{"formula": "Cs3AcNp2O9", "sg": "P-3m1, trigonal", "xc": "r2SCAN", "density of states effective mass for electrons [m_0]": 9.7, "effective density of states for electrons at T = 300 K [cm⁻³]": 7.6e+20, "energy separation to the next conduction band of the same spin [eV]": 0.00, "effective hole mass for density of states calculations [m_0]": 33, "valence-band effective DOS at 300 K [cm⁻³]": 4.8e+21, "energy separation to the next valence band of the same spin [eV]": 0.26}
{"formula": "Gd(NO3)(OH)2", "sg": "P21, monoclinic", "experiment": "volume 10.11 Å³/atom (296 K, diffraction)", "xc": "r2SCAN", "volume per atom [A^3/atom]": 10.1}
{"formula": "Y2ZnAl6", "sg": "C2/m", "xc": "PBEsol", "remark": "doubtful: it relaxed to a cell whose proportions differ from the given one's by over 8%", "volume per atom [A^3/atom]": 18.8}
{"formula": "Rb3Sb2Br9", "sg": "P-3m1, trigonal", "experiment": "volume 37.89 Å³/atom (diffraction)", "xc": "r2SCAN+rVV10", "volume per atom [A^3/atom]": 35.5}